Computed values

According to DFT-PBEsol, a (110) film of Al2SbBi (about 9 Å thick) has an ionization potential (IP) of 4.62 eV.
At the DFT-r2SCAN level, HfSnSiGeO<sub>7</sub> (No. 1) shows an E<sub>f</sub> of -2.54 eV atom⁻¹.
At the DFT-HSE06 level, the complex formed by a sulfur substitutional and a nitrogen substitutional in diamond (C) (remark: N_C–S_C(-1) has rearranged away from the named sites; shallow levels aren't counted) shows a most negative stable charge state of -1 e.
According to r2SCAN + SOC, holes in K2Li(NH2)3 (P42/m) (remark: The holes are so heavy that they may hop rather than move in bands, which the calculation assumes) has a thermoelectric power at 300 K and a carrier density of 1e+18 cm⁻³ of 770 μV/K, a thermoelectric power at 300 K and a carrier density of 1e+19 cm⁻³ of 572 μV/K, a thermoelectric power at 300 K and a carrier density of 1e+20 cm⁻³ of 373 μV/K and a thermoelectric power at 300 K and a carrier density of 1e+21 cm⁻³ of 175 μV/K.
At the DFT-r2SCAN level, Y4ScZn5 (P4/mmm) shows a real part of the relative permittivity at 633 nm of 3.2 and a dielectric loss factor ε″ at 633 nm wavelength of 18.
At the DFT-r2SCAN level, NiCrB<sub>3</sub>(110) (No. 63) (outermost layer half a layer of Cr, subsurface half a layer of Cr and Ni) shows a surface energy σ of 2.74 J/m^2.
According to DFT-r2SCAN, V<sub>2</sub>YGe<sub>2</sub> (No. 139) has a B<sub>0</sub> of 103 GPa.
According to DFT-r2SCAN, Rh<sub>3</sub>Sc<sub>2</sub>Si (No. 194) has an intensity reflection coefficient at 450 nm of 60 %, an intensity reflection coefficient at 550 nm of 59 %, an intensity reflection coefficient at 633 nm of 59 % and an intensity reflection coefficient at 650 nm of 60 %.
According to r2SCANh, GaInN<sub>2</sub> (No. 166) (under biaxial strain of -0.8% in the (10-10) plane) has a calculated min. direct gap of 1.862 eV. As measured, In0.5Ga0.5N (alloy, wurtzite, P63mc) has a band gap of 1.75 eV (film, 295 K, optical absorption).
According to r2SCAN+rVV10, Bi<sub>2</sub>ZnCaSr (No. 36) has a d<sub>NN</sub>(Zn–Bi) of 2.80 angstrom, a d<sub>NN</sub>(Ca–Bi) of 3.19 angstrom and a d<sub>NN</sub>(Sr–Bi) of 3.36 angstrom.
According to r2SCAN + SOC, holes in GeS (P21/m) (remark: The undoped crystal's own electrons and holes change the coefficient by 10 μV/K or more up to 10¹⁹ per cm³ at 600 K and up to 10¹⁹ at 900 K, and the second set's often at heavier doping and lower temperature too. Those values hang on the gap, and on giving electrons and holes the same relaxation time. r2SCAN usually makes a gap too narrow. HSE06 gives these bands a gap of 0.47 eV) has a peak thermoelectric power factor per relaxation time at 300 K of 20 ×10¹⁰ W/(m K² s), a peak thermoelectric power factor per relaxation time at 600 K of 53 ×10¹⁰ W/(m K² s) and a peak thermoelectric power factor per relaxation time at 900 K of 85 ×10¹⁰ W/(m K² s).
At the r2SCAN+U level, NiGeO3 (R-3) shows a lattice vibrational free energy at 50 K of 75 meV/atom, a lattice vibrational free energy at 100 K of 75 meV/atom, a lattice vibrational free energy at 200 K of 69 meV/atom, a lattice vibrational free energy at 298 K of 56 meV/atom, a lattice vibrational free energy at 600 K of -17 meV/atom and a lattice vibrational free energy at 1000 K of -167 meV/atom.
According to r2SCAN + SOC, Ca(N3)2 (Fddd) has a spin splitting ΔE<sub>VB</sub> of 0.00 meV, a spin-splitting parameter α of the valence band of 0.00 eV Å, a spin splitting Δ<sub>CB</sub> of 0.00 meV and a k-linear conduction-band spin-splitting coefficient of 0.00 eV Å.
According to Meep, on r2SCAN+U with the gap of HSE06, V<sub>2</sub>Ag<sub>2</sub>O<sub>7</sub> (No. 15) (gap: HSE06, wavelength: 327, period: 90, width: 27, height: 134) has a wire-grid polarisation extinction ratio for 327 nm light of 3.7 dB and a 327 nm transmittance as a wire-grid polarizer of 86 %.
At the BLYP level, Mn<sub>2</sub>V (No. 227) shows an average DOS within approximately ±0.2 eV of the Fermi level of 1.885 states/eV per atom.
According to DFT-r2SCAN, AuTi<sub>2</sub>C (No. 63) has a real part of the relative permittivity at 633 nm of 1.6 and a dielectric loss factor ε″ at 633 nm wavelength of 21.